DFT results

[DFT (r2SCAN)] YGaGe (yttrium gallium germanide) (P3m1, trigonal): formation energy per atom = -0.73 eV atom⁻¹
[DFT (r2SCAN)] TbNi4Au intermetallic (F-43m, cubic), (100) slab, outermost layer half a layer of Au, subsurface 2 Ni: Δz of surface Au (positive away from the slab center) = -0.23 Å
[DFT (r2SCAN)] TiNbCP (P63mc): g(EF) = 0.20 per eV per atom
[DFT (PBEsol)] Mg2Cd3Se5 (Cm) (remark: doubtful): ε(0) = 9.3
[DFT (r2SCAN)] Sr8AgIn2 intermetallic (C2/m, monoclinic): principal component of the electric field gradient at the silver site = -2.23 ×10²¹ V/m², ηQ(Ag) = 0.93, principal component of the electric field gradient at the indium site = -8.31 ×10²¹ V/m², ηQ(In) = 0.53, modulus of the indium nuclear quadrupole coupling e²Qq/h = 155 MHz, position of the highest-frequency peak in the indium NQR spectrum = 25.3 MHz
[DFT (r2SCAN)] Li2CeSbS4 (Imma, orthorhombic): magnetic moment at the Ce site = 0.99 μ_B
[r2SCAN+rVV10] WMo2Te4Se2 (P3m1): formation energy per atom = -0.34 eV atom⁻¹
[hybrid DFT (HSE06)] Au3Cu2In intermetallic (P-6m2, hexagonal): calculated VBM–CBM gap = 0.00 eV
[DFT (r2SCAN)] LaCoN3 (P-1): magnetic moment = 0.00 μ_B/atom
[r2SCAN+U] K2Cu2IrO6 (potassium copper iridium oxide) (R-3m, rhombohedral): mean K Bader volume = 18.2 Å3, mean Cu Bader volume = 13.4 Å3, mean Ir Bader volume = 10.4 Å3, mean O Bader volume = 13.8 Å3
[DFT (PBEsol)] Co6PtPd intermetallic (P4/mmm, tetragonal), +3.6% [110] uniaxial strain, lateral dimensions fixed: near-Fermi-level density of states (DOS, window half-width ≈ 0.2 eV) = 1.188 states/eV per atom, DOS spin polarization near EF = -73.69 %, largest on-site spin moment = 1.804 μ_B, σ_uniaxial (tensile > 0) = 12.45 GPa
[r2SCAN+rVV10] Ba2NpTiS6 (barium neptunium titanium sulfide) (Fm-3m, cubic): mean atomic volume = 25.1 Å³/atom
[DFT (r2SCAN)] BaMnP2S8 (P-3): mh* (ab plane) = 1.1 m_e, effective hole mass along the crystallographic c axis = 2.6 m_e
[r2SCAN+rVV10 with HSE06 band edges] CdTe(110)/Bi2MgO6(100) heterointerface: valence band discontinuity ΔEv (positive if higher in the film) = 0.909 eV, conduction band discontinuity ΔEc (positive if higher in the film) = 1.13 eV
[rVV10] PtSe2 (platinum selenide) (R-3m, rhombohedral): mean atomic volume = 23.5 Å³/atom; vs lab value: PtSe2 (P-3m1): volume 20.18 Å³/atom (diffraction)
[DFT (r2SCAN)] BaLa3As3S (P3m1, trigonal): magnetic moment = 0.00 μ_B/atom
[DFT (PBEsol)] CsMgBeBr5 (cesium magnesium beryllium bromide) (P1, triclinic): formation energy per atom = -1.52 eV atom⁻¹
[r2SCANh] VBe15Si16As32 (I-4, tetragonal): ρ_calc = 4.12 g/cm^3, E_compound − E_competing phases = 30 meV/atom
[HSE06 with spin–orbit coupling] CuScTe2 (copper scandium telluride) (C2/m, monoclinic): undoped Seebeck coefficient α at 300 K (scattering rate ∝ DOS) = 763 μV K⁻¹, undoped Seebeck coefficient α at 600 K (scattering rate ∝ DOS) = 394 μV K⁻¹, undoped Seebeck coefficient α at 900 K (scattering rate ∝ DOS) = 279 μV K⁻¹
[PET-OMAD-S (machine-learned potential)] Y3AlN (yttrium aluminum nitride) (Pm-3m, cubic), -1.6% isotropic strain within the (111) plane: mean atomic volume = 20.6 Å³/atom
[DFT (r2SCAN)] PuMn2 intermetallic (R-3m, rhombohedral): reflectivity at 450 nm = 52 %, reflectivity at 550 nm = 60 %, reflectivity at 633 nm = 62 %, reflectivity at 650 nm = 62 %
[r2SCAN+rVV10] Pd3Te8 (palladium telluride) (R-3, rhombohedral): rigidity modulus = 31.2 GPa, elastic modulus (E) = 81.5 GPa, lateral contraction ratio ν = 0.31, ρ_calc = 8.04 g/cm^3, bulk modulus under hydrostatic loading = 70.1 GPa, AU = 0.12
[DFT (r2SCAN)] LaHo3S6 (lanthanum holmium sulfide) (P21/m, monoclinic): principal component of the electric field gradient at the lanthanum site = -3.73 ×10²¹ V/m², ηQ(La) = 0.40, modulus of the lanthanum nuclear quadrupole coupling e²Qq/h = 18.6 MHz, position of the highest-frequency peak in the lanthanum NQR spectrum = 3.92 MHz
[hybrid DFT (HSE06)] Ag2InGaO4 (silver indium gallium oxide) (R-3m, rhombohedral): calculated VBM–CBM gap = 1.72 eV